Simulation summary

CsPrS2 (R-3m), native Pr interstitial (Pr_i) / r2SCAN+rVV10 with HSE06 band edges / FWHM at room temperature of the luminescence from hole capture by a centre of charge +2 0.31 eV
ZnInGaO4 (Cmcm), In on Zn's site / r2SCAN with HSE06 band edges (remark: further charges may be stable) / donor level (+/0) above E_v 2.72 eV / donor level (+/0) below E_c 0.02 eV
Y4In3Ga (Pmm2) / r²SCAN / Curie temperature 48 K / T_MFA 54 K / paramagnetic Curie temperature θ_p 54 K / total magnon bandwidth W_mag 166 meV
CaAc2O4 (I4/mmm) / SevenNet-0 (machine-learned potential) (remark: without LO-TO splitting) / ω_max(Γ) 553 1/cm
matlockite-type BaBrF (P4/nmm) / HSE / calculated band-gap energy 6.09 eV; vs measured: band gap 8.3 eV (excitation spectrum threshold)
In0.875Ga0.125As0.25P0.75/InAsP (56.25% P) heterojunction, coherently strained to (001)-oriented InP / HSE06 + SOC / conduction band offset E_c(InAs0.4375P0.5625) − E_c(In0.875Ga0.125As0.25P0.75) -0.102 eV / valence band offset E_v(In0.875Ga0.125As0.25P0.75) − E_v(InAs0.4375P0.5625) -0.135 eV / calculated band gap E_g of In0.875Ga0.125As0.25P0.75 1.134 eV / calculated band gap E_g of InAs0.4375P0.5625 0.896 eV
C10H15NO3 (P21) / r2SCAN+rVV10 / shortest H–O bond length 0.99 Å / shortest C–H bond length 1.09 Å / shortest C–O bond length 1.24 Å / shortest C–N bond length 1.34 Å
alpha-MnTe2O5 / r2SCAN+U / E_f -1.44 eV/atom
Ir4SiGe (P21/c), superlattice period 2 + 2 / r²SCAN / E_f -0.30 eV/atom
(111) Cs2NaAsBr6 surface (Fm-3m) / r2SCAN+rVV10 / surface ionisation energy 5.31 eV
CoB (Pnma) / rVV10 / Co spin magnetic moment m_s 0.00 Bohr magnetons
Ta3MoGe2C2 (P3m1) / GGA-PBEsol / lowest optical phonon frequency at Γ (imaginary shown as negative) 80.60 1/cm / basal-plane ρ_e-ph at room temperature 21.99 μΩ-cm / phonon-limited resistivity along the c axis at room temperature 33.23 μΩ-cm / electron-phonon interaction constant lambda 0.537 / electron mean free path at room temperature 5.546 nm